Calculated properties

DFT-LDA predicts that tetragonal Hf3TiH8 (I4/mmm, #139) has an enthalpy of formation of -0.77 eV per atom.
r²SCAN gives tetragonal Mn2Co2Zn (P4_12_12, #92) an enthalpy of formation of -0.07 eV per atom.
PET-OMat-S (machine-learned potential) gives EuGe2-type CaSi2 (P-3m1, #164) an enthalpy of formation of -0.36 eV per atom. In experiments on CaSi2 (6-layer polytype, R-3m), the formation enthalpy is -113.4 kJ/mol (powder, 298 K, Knudsen effusion mass spectrometry and microbalance).
r²SCAN gives tetragonal LaZrSn (I4/mmm, #139) an enthalpy of formation of -0.67 eV per atom.